According to DFT-r2SCAN, TiIr4Zn2Ge (P4/mmm) has a volume per atom of 13.9 Å3/atom.

At the DFT-HSE06 level, LiMnRhO4 (P4122) shows a volume per atom of 10.1 Å3/atom.

In the lab, Ba2PdO3 (Immm) shows a volume of 17.39 Å³/atom (diffraction). At the DFT-r2SCAN level, Ba2PdO3 (Immm) shows a volume per atom of 17.5 Å3/atom.

According to DFT-r2SCAN, Ba6Ir2In (Immm) has a volume per atom of 39.1 Å3/atom.